Calculated properties

Task: estimate the DFT-PBE result for KMnF₄ (#148).
Answer: volume 16.4 Å³/atom
Experiment gives KMnF4 (P21/c) a volume of 14.15 Å³/atom (293 K, diffraction).

Task: estimate the DFT (r2SCAN) result for Li2PtPb (Fm-3m).
Answer: volumetric mass density 10.89 g/cm^3, E_coh per atom 3.35 eV per atom and total density of states (TDOS) at EF 0.304 per eV per atom

Task: estimate the DFT (r2SCAN) result for HfTi₄Nb₂Ga₂ (#139).
Answer: ΔHf -0.24 eV per atom

Task: estimate the DFT-PBEsol result for diamond cubic Sn (at 2 GPa).
Answer: compression modulus 51 GPa
In experiments on Sn (diamond cubic (alpha), Fd-3m) at ambient pressure, the bulk modulus is 43 GPa.

Task: estimate the PBE+D3(BJ) result for a sheet of Sb2Se2Te (R3m) (1 layer).
Answer: cleavage energy 0.47 J/m^2

Q: What does phonons alone in r²SCAN, at 300 K give for Ba₂AgO₂I₂ (#139)?
A: The r2SCAN electron mean free path at room temperature is 5.3 nm.

Task: estimate the PET-OMat-S (machine-learned potential) result for a sheet of BiSbTeSe2.
Answer: ΔHf -0.26 eV per atom

Q: What does DFT (r2SCAN) give for K₄RuO₄ (#87)?
A: The calculated VBM–CBM gap is 0.84 eV.

Task: estimate the DFT-PBE result for CaPt₂Al (#166).
Answer: volumetric mass density 10.32 g/cm^3, E_hull (compound itself excluded from the hull) -39 meV per atom, E_coh per atom 5.15 eV per atom and total density of states (TDOS) at EF 0.40 per eV per atom

Q: What does PW91 give for ScInGaN₃ (#156) (remark: doubtful: it includes the strain energy of another functional's geometry)?
A: The ΔHf is -0.52 eV per atom.

Task: estimate the DFT (r2SCAN) result for SrIn3Sn2 (Cmmm).
Answer: net magnetic moment μ 0.00 μB per atom

Task: estimate the DFT-PBE result for Ba₄Ir₃Ge₅ (#146).
Answer: net magnetic moment μ 0.00 μB per atom

Task: estimate the r²SCAN+U result for CoFe₂F₆ (#12).
Answer: maximum local moment m_max 3.47 μ_B, magnetization 0.55 T and energy of the lowest non-ferromagnetic order relative to the ferromagnetic state -19 meV per magnetic atom

Q: What does DFT (r2SCAN) give for La₃RuO₄N₂ (#7)?
A: The volumetric mass density is 6.75 g/cm^3, the E_hull (compound itself excluded from the hull) is 349 meV per atom and the E_coh per atom is 6.12 eV per atom.

Q: What does DFT-PBEsol give for SrMg2Bi2 (P-3m1)?
A: The minimum optical phonon frequency ω_min at the Γ point (imaginary modes negative) is 55.13 cm⁻¹, the κl,avg (300 K) is 4.245 W m⁻¹ K⁻¹, the κ_lat ⊥ c at room temperature is 4.218 W m⁻¹ K⁻¹, the lattice thermal conductivity κL along c at room temperature is 4.299 W m⁻¹ K⁻¹ and the average lattice thermal conductivity of the isotopically pure crystal at room temperature is 4.272 W m⁻¹ K⁻¹.

Task: estimate the hybrid DFT (HSE06) result for Cs₂HgS₂ (#139).
Answer: calculated Eg (direct) 3.10 eV

Q: What does DFT-PBEsol give for M'-LuTaO4 (P2/c) (+1% biaxial strain in the (001) plane)?
A: The hole conductivity effective mass (directional harmonic mean) is 2.174 mₑ, the total energy per atom referenced to zero strain is 1.557 meV per atom and the ⟨σ∥⟩ (tension positive) is 2.411 GPa.

Task: estimate the DFT-PBE result for In₃Au (#225).
Answer: minimum optical phonon frequency ω_min at the Γ point (imaginary modes negative) 43.19 cm⁻¹

Task: estimate the PET-MAD-S 1.6+D3(BJ) (machine-learned potential) result for zinc-blende InP (#216) (at 6 GPa).
Answer: volume 23.5 Å³/atom
When InP (F-43m) at ambient pressure is measured, the volume is 25.03 Å³/atom (diffraction).

Q: What does DFT-PBEsol give for the CoFe(010) surface (#65) (4.0 Å film)?
A: The E_vac − EF is 5.01 eV.

Task: estimate the DFT (r2SCAN) result for Cu4S3 (R-3m).
Answer: net magnetic moment μ 0.00 μB per atom

Q: What does optB88-vdW give for a two-dimensional crystal of 2H graphite (C) (5 layers) (remark: doubtful)?
A: The cleavage energy is 0.51 J/m^2.

Q: What does PET-OMAD-S (machine-learned potential) give for ScAlN2 (P-4m2) (+1% biaxial strain in the (001) plane)?
A: The total energy per atom referenced to zero strain is 1.416 meV per atom and the ⟨σ∥⟩ (tension positive) is 1.777 GPa.

Task: estimate the DFT (r2SCAN) result for Ti3O5 (Cmcm).
Answer: net magnetic moment μ 0.25 μB per atom

Q: What does GLLB-SC give for half-Heusler TiCoSb (-1.2% biaxial strain in the (001) plane) (remark: doubtful)?
A: The electron effective mass is 1.61 mₑ.

Q: What does r²SCAN+U give for RbV₂F₆ (#225)?
A: The maximum local moment m_max is 2.12 μ_B, the magnetization is 0.00 T and the energy of the lowest non-ferromagnetic order relative to the ferromagnetic state is -8.3 meV per magnetic atom.

Task: estimate the DFT (r2SCAN) result for LiMnS₂ (#141).
Answer: net magnetic moment μ 0.00 μB per atom

Task: estimate the HSE06 with spin-orbit coupling result for antiperovskite Ca₃PbO.
Answer: decrease in the HSE06 bandgap on including SOC 0.41 eV

Task: estimate the PBE+U result for Sr₃Cr₂WO₉ (#194).
Answer: lattice constant a 5.646 Å and unit-cell edge length c 14.03 Å

Q: What does DFT (LDA) give for ordered Cd₀.₅Hg₀.₅Se (#115)?
A: The calculated VBM–CBM gap is 0.00 eV.

Q: What does DFT (r2SCAN) give for NaMn₂SbSe (#99)?
A: The ΔHf is -0.68 eV per atom.

Task: estimate the r²SCAN+rVV10 result for NaCaBiSe₃ (#8).
Answer: ΔHf -1.33 eV per atom